Simulation summary

PtAu2Sb6 in P-31m / r²SCAN+rVV10 / energy above the convex hull: 112 meV atom⁻¹ / cohesive energy per atom: 3.49 eV/atom / total DOS at the Fermi energy: 0.39 per eV per atom / bare Sommerfeld coefficient: 8.28 mJ/(mol K²) / ρ_calc: 9.58 g/cm^3 / formation energy with SOC: -0.102 eV/atom
monoclinic CoHf2Ni6 in C2/m / r2SCAN / energy above the convex hull: 62 meV atom⁻¹ / cohesive energy per atom: 5.42 eV/atom / total DOS at the Fermi energy: 0.78 per eV per atom / bare Sommerfeld coefficient: 16.56 mJ/(mol K²) / ρ_calc: 11.34 g/cm^3 / formation energy with SOC: -0.386 eV/atom
Sc3CoRh2Pt6 in C2/m, -1.2% biaxial strain in the (001) plane / PBEsol+DMFT / electronic specific heat coefficient: 64.72 mJ/(mol K²)
tetragonal AlCo4GaNb2 in P4/nmm, 2/2 SL / PBEsol+DMFT / electronic specific heat coefficient: 51.168 mJ/(mol K²)
Ca4CuAgN2 in Amm2 / r2SCAN / energy above the convex hull: 61 meV atom⁻¹ / cohesive energy per atom: 3.71 eV/atom / total DOS at the Fermi energy: 0.11 per eV per atom / bare Sommerfeld coefficient: 2.08 mJ/(mol K²) / ρ_calc: 3.80 g/cm^3
monoclinic Ca2Na3O6W in C2/m / r²SCAN+U / molar heat capacity at constant volume at 50 K: 30 J/(mol K) / molar heat capacity at constant volume at 100 K: 100 J/(mol K) / molar heat capacity at constant volume at 200 K: 199 J/(mol K) / molar heat capacity at constant volume at 298 K: 244 J/(mol K) / molar heat capacity at constant volume at 600 K: 283 J/(mol K) / molar heat capacity at constant volume at 1000 K: 293 J/(mol K)
rhombohedral CNbTi in R3m / PBEsol+DMFT / electronic specific heat coefficient: 5.652 mJ/(mol K²)
orthorhombic Ca4MgN in Cmcm / r²SCAN+rVV10 / energy above the convex hull: 37 meV atom⁻¹ / cohesive energy per atom: 3.04 eV/atom / total DOS at the Fermi energy: 0.43 per eV per atom / bare Sommerfeld coefficient: 6.06 mJ/(mol K²) / ρ_calc: 1.95 g/cm^3
FeRh4IrPt2 in P2/m / r2SCAN / energy above the convex hull: 63 meV atom⁻¹ / cohesive energy per atom: 5.70 eV/atom / total DOS at the Fermi energy: 0.97 per eV per atom / bare Sommerfeld coefficient: 18.32 mJ/(mol K²) / ρ_calc: 15.5 g/cm^3 / formation energy with SOC: -0.084 eV/atom
Al6FeGa2, thin (10-10)-oriented layer, thickness ≈ 12 Å, indices referred to the ordered cell, Zr substituted for the outermost Al / PBEsol+DMFT / electronic specific heat coefficient: 28.332 mJ/(mol K²)
cubic Au4InSr in F-43m / r2SCAN / energy above the convex hull: 91 meV atom⁻¹ / cohesive energy per atom: 3.43 eV/atom / total DOS at the Fermi energy: 0.56 per eV per atom / bare Sommerfeld coefficient: 7.92 mJ/(mol K²) / ρ_calc: 12.85 g/cm^3 / formation energy with SOC: -0.449 eV/atom
bcc columbium (Nb) / PBEsol / α_V/3 (300 K): 7.405 10⁻⁶/K / Grüneisen γ(300 K): 1.711 / constant-pressure heat capacity at room temperature: 25.09 J/(mol K) / entropy at 298.15 K: 35.54 J/(mol K); vs lab value: linear thermal expansion coefficient = 7.31 10⁻⁶/K (bcc, 291 to 573 K), Grüneisen parameter = 1.6 (298 K), heat capacity = 24.9 J/(mol K), standard entropy = 36.4 J/(mol K) (298.15 K, evaluated compilation)
Nb4WMo5 in P4/mmm / r2SCAN / energy above the convex hull: 9 meV atom⁻¹ / cohesive energy per atom: 6.30 eV/atom / total DOS at the Fermi energy: 0.55 per eV per atom / bare Sommerfeld coefficient: 13.0 mJ/(mol K²) / ρ_calc: 10.42 g/cm^3 / formation energy with SOC: -0.113 eV/atom
orthorhombic HfMgPd2 in Cmmm / PBEsol+DMFT / electronic specific heat coefficient: 5.484 mJ/(mol K²)
monoclinic Ge2O6Ti in C2/c / r²SCAN, harmonic, at constant volume / lattice specific heat at 298 K in the harmonic approximation (r2SCAN): 158.4 J/(mol K)
Hf3Zr in Pmm2 / r2SCAN / energy above the convex hull: 18 meV atom⁻¹ / cohesive energy per atom: 6.19 eV/atom / total DOS at the Fermi energy: 0.64 per eV per atom / bare Sommerfeld coefficient: 6.04 mJ/(mol K²) / ρ_calc: 11.49 g/cm^3 / formation energy with SOC: 0.005 eV/atom
triclinic CsNiO8Tc2 in P-1 / r²SCAN+U / energy above the convex hull: 61 meV atom⁻¹ / total DOS at the Fermi energy: 0.38 per eV per atom / bare Sommerfeld coefficient: 10.8 mJ/(mol K²) / ρ_calc: 4.03 g/cm^3
orthorhombic CoLa2NiSn4 in Amm2 / r2SCAN / energy above the convex hull: 14 meV atom⁻¹ / cohesive energy per atom: 4.40 eV/atom / total DOS at the Fermi energy: 0.32 per eV per atom / bare Sommerfeld coefficient: 6.00 mJ/(mol K²) / ρ_calc: 7.61 g/cm^3 / formation energy with SOC: -0.614 eV/atom
cubic Rh2ScZr in Fm-3m / PBEsol / lowest zone-center optical phonon frequency (negative if imaginary): 125.2 cm-1 / α_V/3 (300 K): 9.595 10⁻⁶/K / Grüneisen γ(300 K): 1.998 / constant-pressure heat capacity at room temperature: 98.84 J/(mol K) / entropy at 298.15 K: 145.44 J/(mol K)
monoclinic C3N6Pu2 in C2/m / r2SCAN / molar heat capacity at constant volume at 50 K: 41 J/(mol K) / molar heat capacity at constant volume at 100 K: 94 J/(mol K) / molar heat capacity at constant volume at 200 K: 154 J/(mol K) / molar heat capacity at constant volume at 298 K: 185 J/(mol K) / molar heat capacity at constant volume at 600 K: 228 J/(mol K) / molar heat capacity at constant volume at 1000 K: 251 J/(mol K)
cubic Co4MgY in F-43m / PBEsol+DMFT / electronic specific heat coefficient: 77.34 mJ/(mol K²)
manganese aluminium boride MAB phase (Mn2AlB2) in Cmmm / PBEsol+DMFT / electronic specific heat coefficient: 17.330 mJ/(mol K²)
tetragonal HfPd9Te2 in P4/mmm / r2SCAN / energy above the convex hull: 77 meV atom⁻¹ / cohesive energy per atom: 4.40 eV/atom / total DOS at the Fermi energy: 0.57 per eV per atom / bare Sommerfeld coefficient: 16.0 mJ/(mol K²) / ρ_calc: 11.62 g/cm^3 / formation energy with SOC: -0.408 eV/atom
monoclinic S6ScY5 in C2/m / r2SCAN / energy above the convex hull: 14 meV atom⁻¹ / cohesive energy per atom: 5.76 eV/atom / total DOS at the Fermi energy: 0.46 per eV per atom / bare Sommerfeld coefficient: 13.1 mJ/(mol K²) / ρ_calc: 4.59 g/cm^3
orthorhombic Ag2Au in Cmcm / r2SCAN / energy above the convex hull: 7 meV atom⁻¹ / cohesive energy per atom: 3.11 eV/atom / total DOS at the Fermi energy: 0.27 per eV per atom / bare Sommerfeld coefficient: 1.92 mJ/(mol K²) / ρ_calc: 13.13 g/cm^3 / formation energy with SOC: -0.056 eV/atom
orthorhombic CrLaN4Zr2 in Cmcm / r2SCAN / energy above the convex hull: 64 meV atom⁻¹ / cohesive energy per atom: 6.27 eV/atom / total DOS at the Fermi energy: 0.25 per eV per atom / bare Sommerfeld coefficient: 4.72 mJ/(mol K²) / ρ_calc: 6.82 g/cm^3
hexagonal MoNScSn in P6_3mc / PBEsol+DMFT / electronic specific heat coefficient: 3.284 mJ/(mol K²)
crystalline Ni3Sn4 / r2SCAN / relative formation volume ΔV_f/V_elements: -12.47 % / enthalpy of formation from the elements: -165.48 kJ/mol / energy above competing phases: -7.56 kJ/mol
tetragonal BaMn2P2 in I4/mmm / r2SCAN / vibrational entropy S_vib at T = 50 K: 18.0 J/(mol K) / vibrational entropy S_vib at T = 100 K: 54.0 J/(mol K) / vibrational entropy S_vib at T = 200 K: 116.5 J/(mol K) / vibrational entropy S_vib at T = 298 K: 160.5 J/(mol K) / vibrational entropy S_vib at T = 600 K: 244.0 J/(mol K) / vibrational entropy S_vib at T = 1000 K: 307.0 J/(mol K)
monoclinic F5K3Sr in P2_1/m / PET-MAD, harmonic, on a structure that the potential relaxed and DFT didn't / first phononic band gap edge ratio from a machine-learned interatomic potential (upper/lower, 1 when there is no gap): 1 / ZPE (MLIP): 33.1 meV atom⁻¹ / S_vib (298 K, MLIP): 289.8 J/(mol K)
orthorhombic O5Sc2Ti in Cmcm / r2SCAN / molar heat capacity at constant volume at 50 K: 12.0 J/(mol K) / molar heat capacity at constant volume at 100 K: 48.8 J/(mol K) / molar heat capacity at constant volume at 200 K: 113.6 J/(mol K) / molar heat capacity at constant volume at 298 K: 148.8 J/(mol K) / molar heat capacity at constant volume at 600 K: 184.0 J/(mol K) / molar heat capacity at constant volume at 1000 K: 193.6 J/(mol K)
cubic CoFeGeV in F-43m, lattice fixed to that of VFeCoSi / PBEsol+DMFT / electronic specific heat coefficient: 42.12 mJ/(mol K²)